First-principles data

Crystal, Symmetry, Case, Method, Remark, top zone-centre optical mode [cm-1], lab value
tetragonal CsPb2Br5, "I4/mcm, #140", -, r2SCAN+rVV10, without LO-TO splitting, 147, "highest zone-centre phonon = 152 cm⁻¹ (body-centered tetragonal, single crystal, 80 K, polarized Raman)"
P2Te4O13, "P21/c, #14", -, r2SCAN+D4, without LO-TO splitting, 1185, -
Bi2O2S, Pnnm, -, r2SCAN+D4, without LO-TO splitting, 548, -
2H-silver, -, "ε = +3% along [1-100], all other strain components zero", CHGNet 0.3.0 (machine-learned potential), without LO-TO splitting, 114, -